Simulation summary

Formula & Symmetry & Case & Method & Remark & Result & expt. \\
\hline
BaP$_{3}$ & C2/m & H interstitial defect ($\mathrm{H_{i}}$), in the growth environment that most promotes this defect & r2SCAN+rVV10 with HSE06 band edges & - & defect formation enthalpy with the Fermi energy at midgap 0.99 eV & - \\
W$_{2}$AlCoO$_{8}$ & P$\bar{1}$ & - & r2SCAN+U & - & effective mass of electrons 11.00 m_0 & - \\
C16H12F3NO4 & P-1 & - & r2SCAN+rVV10 & - & energy above the convex hull 245 meV atom⁻¹; cohesive energy 5.17 eV per atom; ρ$_{calc}$ 1.68 g cm⁻³ & - \\
ScFeAg$_{2}$O$_{4}$ & P$\bar{3}$m1 & for T = 600 K & r2SCAN+U & - & a-axis phonon thermal conductivity κ$_{ph}$ 7.9 W m⁻¹ K⁻¹; b-direction phonon thermal conductivity k$_{ph}$ 7.9 W m⁻¹ K⁻¹; κ$_{L}$ along c 10 W m⁻¹ K⁻¹ & - \\
BaZn2O3 & Immm & Zn on Ba's site, in the growth that favours it most & r2SCAN with HSE06 band edges & further charges may be stable & E$_{form}$ at the VBM (q = 0) 1.93 eV; E$_{form}$ at the VBM (q = -1) 4.69 eV; E$_{form}$ at the VBM (q = -2) 7.44 eV & - \\
Sn$_{13}$Ru$_{4}$La$_{3}$ & Pm$\bar{3}$n & - & r2SCAN meta-GGA & metallic, and in good metals electrons carry most of the heat & K/G 2.26; longitudinal elastic wave velocity (v$_{l}$) 4.20 km/s; shear-wave speed c$_{s}$ 2.22 km/s; v$_{m}$ 2.48 km/s; Debye temperature θ$_{D}$ 257 K; amorphous limit of the lattice thermal conductivity 0.58 W m⁻¹ K⁻¹ & Debye temperature 150 K (polycrystal, calorimetric, T³ term of low-temperature specific heat) \\
Ir$_{3}$Hg$_{5}$Te$_{6}$ & Cmcm & - & r2SCAN meta-GGA & - & volume 27.4 Å³/atom & - \\
La$_{2}$SrTe$_{4}$ & I$\bar{4}$2d & (100) face, alternative slab cut & r2SCAN meta-GGA & - & surface energy per unit area 0.52 J/m^2 & - \\
Co$_{5}$Ti & Cmmm & - & r2SCAN meta-GGA & - & net spin moment 1.15 μ_B/atom & - \\
IrNi$_{4}$Ca & Cmmm & - & r2SCAN meta-GGA & - & modulus of rigidity 74.1 GPa; modulus of elasticity in tension 190 GPa; Poisson's coefficient ν 0.28; ρ$_{calc}$ 9.14 g cm⁻³; bulk modulus (K) 142 GPa; A^U 0.13 & - \\
V$_{2}$TiS$_{6}$ & C2/m & - & r2SCAN+rVV10 & - & Ti 3d projected DOS at the Fermi level (states/eV per Ti atom) 0.19; V 3d projected DOS at the Fermi level (states/eV per V atom) 0.55; S 3p projected DOS at the Fermi level (states/eV per S atom) 0.14 & - \\
VTi$_{2}$O$_{4}$ & Fdd2 & for T = 300 K & r2SCAN+U & - & intragranular κ$_{lat}$ along the a axis (grain size 100 nm) 6.4 W m⁻¹ K⁻¹; lattice thermal conductivity along the b axis within a single 100 nm grain 5.3 W m⁻¹ K⁻¹; intragranular κ$_{lat}$ along the c axis (grain size 100 nm) 8.2 W m⁻¹ K⁻¹ & - \\
Hg$_{0.0625}$Cd$_{0.8125}$Mg$_{0.125}$S$_{0.125}$Se$_{0.875}$/Cd$_{0.6875}$Mg$_{0.3125}$Se$_{0.9375}$Te$_{0.0625}$ on a (001) ZnTe substrate & - & - & HSE06 + SOC & - & conduction band offset E$_{c}$(Cd$_{0.6875}$Mg$_{0.3125}$Se$_{0.9375}$Te$_{0.0625}$) − E$_{c}$(Hg$_{0.0625}$Cd$_{0.8125}$Mg$_{0.125}$S$_{0.125}$Se$_{0.875}$) 0.303 eV; valence band offset E$_{v}$(Hg$_{0.0625}$Cd$_{0.8125}$Mg$_{0.125}$S$_{0.125}$Se$_{0.875}$) − E$_{v}$(Cd$_{0.6875}$Mg$_{0.3125}$Se$_{0.9375}$Te$_{0.0625}$) 0.014 eV; calculated band gap E$_{g}$ of Hg$_{0.0625}$Cd$_{0.8125}$Mg$_{0.125}$S$_{0.125}$Se$_{0.875}$ 1.518 eV; calculated band gap E$_{g}$ of Cd$_{0.6875}$Mg$_{0.3125}$Se$_{0.9375}$Te$_{0.0625}$ 1.835 eV & - \\
Ni$_{8}$GeAs$_{2}$ & C2/m & - & r2SCAN meta-GGA & - & formation enthalpy -0.19 eV per atom & - \\
Mg2ZnCrN4 & I-42m & electrons & HSE06 + SOC & - & Seebeck coefficient α for a doping density of 1e+18/cm³ at 900 K -660 uV/K; Seebeck coefficient α for a doping density of 1e+19/cm³ at 900 K -462 uV/K; Seebeck coefficient α for a doping density of 1e+20/cm³ at 900 K -269 uV/K; Seebeck coefficient α for a doping density of 1e+21/cm³ at 900 K -106 uV/K & - \\
C15 Cr$_{2}$Hf & - & - & r2SCAN meta-GGA & - & abs(C$_{Q}$) for Cr 5.49 MHz; highest nuclear quadrupole resonance frequency of chromium 3.05 MHz & - \\
Ga$_{2}$Ba$_{4}$O$_{7}$ & P2$_{1}$/c & - & Meep, on r2SCAN with the gap of HSE06 & - & extinction ratio of the wire grid at 193 nm 13.5 dB; transmission of the wire grid at 193 nm 42 % & - \\
Cr$_{3}$CAs & Cmcm & - & SevenNet-0 (machine-learned potential) & not the ground state; doubtful: it relaxed to a cell whose proportions differ from the given one's by over 8% & volume 11.4 Å³/atom & - \\
AlCa$_{3}$Na$_{3}$P$_{4}$ & P6$_{3}$mc & (21$\bar{3}$0) face, terminated by Na (out of NaCa) over Ca, Na (out of NaAlP), P, P, Ca, Na, P, AlP (out of NaAlP), Ca (out of NaCa) and NaCa & r2SCAN meta-GGA & - & surface energy per unit area 0.62 J/m^2 & - \\
C$_{17}$H$_{8}$Br$_{2}$F$_{4}$O$_{2}$ & P$\bar{1}$ & - & r2SCAN+rVV10 & - & average Bader charge of C 0.25 e; average Bader charge of H 0.08 e; average Bader charge of O -1.16 e; average Bader charge of Br 0.07 e; average Bader charge of F -0.67 e & - \\
GaYSi & Imma & - & r2SCAN meta-GGA & - & product of resistivity and electron mean free path along the least favourable axis 38.3 ×10⁻¹⁶ Ω m² & - \\
VEuO$_{4}$ & I4$_{1}$/a & for T = 600 K & r2SCAN meta-GGA & - & cubic force at classical thermal amplitudes (% of harmonic) 21; percentage contribution of four-phonon processes to the scattering of heat-carrying phonons 7; percentage of lattice thermal conductivity from wave-like tunnelling 14 & - \\
SrMnSeO6 & P312 & on the lattice of SrMnSO6 & HSE06 hybrid DFT & - & net spin moment 0.33 μ_B/atom & - \\
Zn$_{2}$Ni$_{3}$B & C2/m & - & r2SCAN meta-GGA & - & formation enthalpy -0.28 eV per atom & - \\